First-principles data

With DFT-r2SCAN, we obtain for tetragonal ZnCs₂Sb₄O₈ (space group P4̄, No. 81) a mean atomic volume of 28.9 Å³ per atom.
With vdW-DF2, we obtain for cesium silver bismuth bromide double perovskite (at a pressure of 1.5 GPa) a mean atomic volume of 37.0 Å³ per atom.
With r2SCAN+rVV10, we obtain for monoclinic Mg₇Fe₄O₁₈H₁₀ (space group Cm, No. 8) a mean atomic volume of 8.7 Å³ per atom.
With r2SCAN+rVV10, we obtain for pentlandite-type Co₉Se₈ a mean atomic volume of 16.2 Å³ per atom.
Calculations on rhombohedral chromium nickel arsenide Cr₂NiAs₃ (space group R3̄c, No. 167) with DFT-r2SCAN yield a mean atomic volume of 15.9 Å³ per atom.
With PET-OMat-S (machine-learned potential), we obtain for simple cubic antimony (at a pressure of 1.5 GPa) a mean atomic volume of 28.9 Å³ per atom. Experiment gives Sb (Pm-3m) at ambient pressure a volume of 31.55 Å³/atom (diffraction).
With r2SCAN+rVV10, we obtain for wurtzite-derived β-copper gallium oxide a mean atomic volume of 11.7 Å³ per atom. Experiment gives it a volume of 11.90 Å³/atom (293 K, diffraction).
With r2SCAN+rVV10, we obtain for orthorhombic copper germanium selenide (space group Imm2, No. 44) a mean atomic volume of 21.3 Å³ per atom. When Cu2GeSe3 (Cc) is measured, the volume is 21.48 Å³/atom (293 K, diffraction).
Calculations on rhombohedral manganese iron cobalt silicide Mn₄Fe₄Co₇Si₅ (space group R3m, No. 160) with DFT-r2SCAN yield a mean atomic volume of 10.9 Å³ per atom.
Calculations on trigonal W-Mo compound W₂Mo (space group P3̄m1, No. 164) with DFT-PBE yield a mean atomic volume of 15.9 Å³ per atom.
With DFT-r2SCAN, we obtain for orthorhombic Li-Pt-Al compound Li₂Pt₃Al₆ (space group Immm, No. 71) a mean atomic volume of 14.7 Å³ per atom.
With DFT-PBE, we obtain for cubic ordered Ta₀.₅Nb₀.₅Mo (space group Fm3̄m, No. 225) a mean atomic volume of 16.8 Å³ per atom.
Calculations on zincblende zinc telluride with PET-OMAD-S+D3(BJ) (machine-learned potential) yield a mean atomic volume of 27.0 Å³ per atom. In the lab, it shows a volume of 28.08 Å³/atom (diffraction).
Calculations on rhombohedral calcium tin phosphide CaSn₂P₂ (space group R3̄m, No. 166) with DFT-r2SCAN yield a mean atomic volume of 24.6 Å³ per atom.
Calculations on rhombohedral Th-Pa-Co-Sn compound ThPa₃Co₄Sn₄ (space group R3m, No. 160) with DFT-r2SCAN yield a mean atomic volume of 22.0 Å³ per atom.
With DFT-r2SCAN, we obtain for L12 Ni₃Ge a mean atomic volume of 11.0 Å³ per atom.